compound & symmetry & case & theory & remark & result & expt. \\
\hline
NaScPb2O6 & R3 & - & r2SCAN+rVV10 & - & ΔH_f -1.87 eV per atom & - \\
La4Ga2Si5Ge & C2 & - & DFT (r2SCAN) & - & ΔH_f -0.77 eV per atom & - \\
LaZrCo & P4/nmm & - & DFT (r2SCAN) & metallic, and in good metals electrons carry most of the heat & bulk modulus divided by modulus of rigidity 3.00; P-wave velocity V_P 4.07 km s⁻¹; transverse sound velocity 1.96 km s⁻¹; average sound speed v_avg 2.20 km s⁻¹; Θ_D 233 K; κ_L,min 0.56 W m⁻¹ K⁻¹ & - \\
Ti4RuIr3 & Fmmm & - & DFT (r2SCAN) & - & 450 nm reflectance 56 %; 550 nm reflectance 54 %; 633 nm reflectance 50 %; 650 nm reflectance 50 % & - \\
4H-SiC & - & B_Si–F_i complex & hybrid DFT (HSE06) & B_Si–F_i can rearrange into a lower defect & metastable (0/1-) acceptor level above the valence band 2.76 eV; metastable (0/1-) acceptor level below the conduction band 0.38 eV; metastable (1-/2-) double acceptor level above the valence band 1.65 eV; metastable (1-/2-) double acceptor level below the conduction band 1.49 eV & - \\
Si & - & Te_Si–Te_Si complex & DFT (r2SCAN) & - & (2+/1+) double donor level above the valence band 0.48 eV; (1+/0) donor level above the valence band 0.72 eV & - \\
Cd4MnFe4Al6S20 & I-42m & elements: Cd and Mn & DFT (r2SCAN) & - & energy cost of the most favourable interchange of one cadmium atom and one manganese atom 0.06 eV & - \\
monoclinic ZnAs2 & - & on the r2SCAN structure & B3LYP & - & calculated E_g 1.27 eV & band gap = 1.05 eV (a direct gap, at an unstated temperature, from exciton absorption spectra) \\
Sr5Si2N6 & C2/c & CB electrons & r2SCAN + spin-orbit coupling & - & Seebeck coefficient S at T = 900 K and doping concentration 1e+18 cm⁻³ -527 μV K⁻¹; Seebeck coefficient S at T = 900 K and doping concentration 1e+19 cm⁻³ -330 μV K⁻¹; Seebeck coefficient S at T = 900 K and doping concentration 1e+20 cm⁻³ -148 μV K⁻¹ & - \\
K2TlPO4 & Imm2 & +0.75% biaxial strain in the (001) plane & HLE17 & - & conduction-band effective mass 1.09 m_e & - \\
CdIr electrode on a-HfO2 & - & - & r2SCAN with HSE06 band edges & a learned potential made the glass; doubtful & p-type SBH 3.983 eV & - \\
AgAuS3 & P21/c & - & DFT (r2SCAN) & - & energy offset between the first and second valence bands 0.00 eV & - \\
Zn2TaN3 & Cmc21 & - & DFT (r2SCAN) & - & effective LO phonon energy ħω_LO 72 meV & - \\
SrZn(CN2)2 & Cmcm & - & DFT (r2SCAN) & - & bulk modulus divided by modulus of rigidity 4.04; P-wave velocity V_P 5.36 km s⁻¹; transverse sound velocity 2.31 km s⁻¹; average sound speed v_avg 2.61 km s⁻¹; Θ_D 320 K; κ_L,min 0.94 W m⁻¹ K⁻¹ & - \\
2H-CuScO2 & - & Mg_Cu defect, in the growth that favours it most & r2SCAN with HSE06 band edges & further charges may be stable & formation energy for E_F in the middle of the band gap 2.83 eV & - \\
Pd2AgZn & P4/mmm & - & DFT (PBEsol) & doubtful & average electron speed at the Fermi level 9.697 10⁵ m/s & - \\
double perovskite Sr2LaBiO6 & - & - & DFT (r2SCAN) & - & rate of change of the top mode's frequency with pressure 6.5 cm-1/GPa; Gruneisen parameter of the highest phonon mode 1.22; minimum of −∂ln ω_i/∂ln V over modes with ω_i ≥ 50 cm-1 0.1; bulk modulus of elasticity 117 GPa & - \\
Ba3Hf2O7 & I4/mmm & +1.5% biaxial strain in the (100) plane, other dimensions held & DFT (PBEsol) & without LO-TO splitting & ω_max(Γ) 638 cm^-1 & - \\
Tl2CdSe2(010) & Ibam & - & r2SCAN+rVV10 & - & surface energy 0.26 J/m2 & - \\
NiRu3Pt3 & Pnma & (100) surface & DFT (r2SCAN) & - & E_ad of F using r²SCAN 1.12 eV & - \\
Ca2AgAu4Sb3 & P-4m2 & - & r2SCAN+SOC & - & electronic DOS in a window of about ±0.2 eV centered on the Fermi energy 0.293 states/eV per atom & - \\
LiNbO3 & P4mm & - & hybrid DFT (HSE06) & - & volume 12.4 Å3/atom & LiNbO3 (R3c): volume = 10.55 Å³/atom (diffraction) \\
Ca2IrPdZn & Imm2 & - & PBEsol + spin-orbit coupling & - & SC transition temperature (mu star = 0.10) 0.00 K; SC transition temperature (mu star = 0.16) 0.00 K & - \\
Ag4Bi3InS8 & R-3m & - & r2SCAN + spin-orbit coupling & The undoped crystal's own electrons and holes change the coefficient by 10 μV/K or more up to 10²⁰ per cm³ at 300 K, up to 10²¹ at 600 K and up to 10²¹ at 900 K, and the second set's often at heavier doping and lower temperature too. Those values hang on the overlap, and on giving electrons and holes the same relaxation time. r2SCAN can close a real gap. HSE06 gives these bands a gap of 0.06 eV & Seebeck coefficient at zero doping and T = 300 K 41 μV K⁻¹; Seebeck coefficient at zero doping and T = 600 K 50 μV K⁻¹; Seebeck coefficient at zero doping and T = 900 K 51 μV K⁻¹ & - \\
IrPt3 & P4/nmm & - & DFT (r2SCAN) & - & ρ × λ (worst axis) 7.27 ×10⁻¹⁶ Ω m² & - \\
LaO2 & P-1 & - & DFT (r2SCAN) & - & shear modulus 42.7 GPa; elastic modulus 113 GPa; Poisson's coefficient ν 0.32; mass per unit volume 5.77 g/cm³; modulus of hydrostatic compression 100 GPa; universal anisotropic index 0.77 & - \\
TlPt2Se3 & P-3m1 & - & r2SCAN + spin-orbit coupling & The undoped crystal's own electrons and holes change the coefficient by 10 μV/K or more up to 10¹⁸ per cm³ at 600 K and up to 10¹⁹ at 900 K, and the second set's often at heavier doping and lower temperature too. Those values hang on the gap, and on giving electrons and holes the same relaxation time. r2SCAN usually makes a gap too narrow. HSE06 gives these bands a gap of 0.92 eV & undoped conductivity σ divided by scattering time τ at 600 K 0.022 ×10¹⁸ per Ω m s; undoped conductivity σ divided by scattering time τ at 900 K 0.36 ×10¹⁸ per Ω m s & - \\
Bi2NiTeO8 & Cmmm & - & r2SCAN+U & - & total magnetic moment per atom 0.00 Bohr magnetons per atom & - \\
LuPO4 & P4/nbm & - & HSE06+BSE & doubtful & E_B of the lowest-lying direct exciton 1.515 eV; first bright exciton energy E_X 5.395 eV; refractive index at 589 nm including excitonic effects 1.892 & LuPO4 (I41/amd): refractive index = 1.675 (at 589 nm, in the basal plane) \\
Sc2CuAuC & P4/mmm & at 4 GPa & DFT (PBEsol) & - & min. optical phonon freq. at Γ (imag. as negative) 61.12 cm^-1 & - \\
CrTiSbO6 & P42nm & at 600 K & r2SCAN+U & - & phonon frequency below which 50% of the heat is carried for a grain size of 100 nm 115 cm^-1; phonon frequency below which 90% of the heat is carried for a grain size of 100 nm 318 cm^-1 & - \\
Cu2AgB & R3m & - & PET-OMat-S (machine-learned potential) & - & polycrystalline shear modulus in the Voigt-Reuss-Hill approximation 21.49 GPa; Young's modulus (Voigt–Reuss–Hill average) 60.77 GPa; c11 133.9 GPa; c12 105.2 GPa; c13 104.9 GPa; c33 171.6 GPa & - \\